Computed values

Q: What does DFT (r2SCAN) give for the cerium platinum boride CePt4B in P6/mmm?
A: The net moment is 0.16 μB per atom.

Task: estimate the DFT (r2SCAN) result for the sodium copper oxide Na3CuO2 in P42/mnm.
Answer: net moment 0.00 μB per atom

Q: What does DFT (r2SCAN) give for Ni8AuCoSn2 in P3m1?
A: The net moment is 0.24 μB per atom.

Task: estimate the DFT (r2SCAN) result for the calcium indium antimonide Ca5In2Sb in I4/mcm.
Answer: net moment 0.07 μB per atom

Q: What does DFT (r2SCAN) give for Sc6BBi2 in Fm-3m?
A: The net moment is 0.48 μB per atom.

Task: estimate the OFR2 result for FeGe2 in I4/mcm (+0.8% biaxial strain in the (110) plane).
Answer: net moment 0.46 μB per atom

Q: What does r2SCAN+U give for the sodium copper vanadium oxide NaCu2VO4 in I-42m?
A: The net moment is 0.00 μB per atom.

Task: estimate the DFT (r2SCAN) result for the manganese palladium boride Mn2Pd6B in P4/mmm.
Answer: net moment 1.04 μB per atom

Q: What does DFT (r2SCAN) give for the scandium titanium nitride ScTi2N in Cmmm?
A: The net moment is 0.00 μB per atom.

Q: What does PBEsol+SOC give for ScMn2 intermetallic in Fd-3m (on the lattice of HoMn2) (remark: doubtful)?
A: The net moment is 0.16 μB per atom.

Task: estimate the r2SCAN+rVV10 result for RbLiBeTe2 in I-4m2.
Answer: net moment 0.00 μB per atom

Task: estimate the DFT-PBEsol result for Sr2RuFeO6 in C2/m (+1% uniaxial strain along [100]).
Answer: net moment 0.58 μB per atom

Task: estimate the DFT (r2SCAN) result for Ra2Cu(PO4)2 in C2/m.
Answer: net moment 0.00 μB per atom

Q: What does DFT (r2SCAN) give for BeAg2GeTe4 in I-42m?
A: The net moment is 0.00 μB per atom.

Q: What does DFT (LDA) give for the titanium cobalt germanide TiCo2Ge in I4/mmm?
A: The net moment is 0.41 μB per atom.
As measured, TiCo2Ge (Fm-3m) has a net moment of 0.497 μB/atom (roughly, at 2 K, by SQUID magnetometry, on a polycrystal).

Q: What does DFT (r2SCAN) give for ScZrPdAu intermetallic in Pmm2?
A: The net moment is 0.00 μB per atom.

Q: What does DFT (r2SCAN) give for NbCrIr2 intermetallic in P4/mmm?
A: The net moment is 0.00 μB per atom.

Task: estimate the DFT (r2SCAN) result for La3Ni2Pt13 intermetallic in P6/mmm.
Answer: net moment 0.04 μB per atom

Task: estimate the DFT (r2SCAN) result for the yttrium hafnium silicide YHfSi in P4/nmm.
Answer: net moment 0.01 μB per atom

Task: estimate the SCAN+rVV10 result for Fe3As2O8 in P-1.
Answer: net moment 0.92 μB per atom

Q: What does DFT (r2SCAN) give for Na2HfTeO6 in P21/c?
A: The net moment is 0.00 μB per atom.

Q: What does DFT (r2SCAN) give for the titanium molybdenum nitride TiMoN2 in R-3m?
A: The net moment is 0.00 μB per atom.

Q: What does HSEsol give for the tungsten molybdenum vanadium telluride W2MoVTe8 in P3m1?
A: The net moment is 0.08 μB per atom.

Q: What does DFT (r2SCAN) give for CrFe4Pt in F-43m?
A: The net moment is 1.22 μB per atom.